Computed values

| crystal | space group | theory | V/N [Å^3/atom] | experimental value |
|---|---|---|---|---|
| CsGaPo2 | C2/c | r²SCAN+rVV10 | 41.9 | - |
| Ga5C4 | P-1 | r2SCAN meta-GGA | 14.6 | - |
| AlB2-type ScB2 | P6/mmm | r2SCAN meta-GGA | 10.1 | volume 10.08 Å³/atom (diffraction) |
| TiZr2CrN4 | R3m | DFT (PBEsol) | 10.3 | - |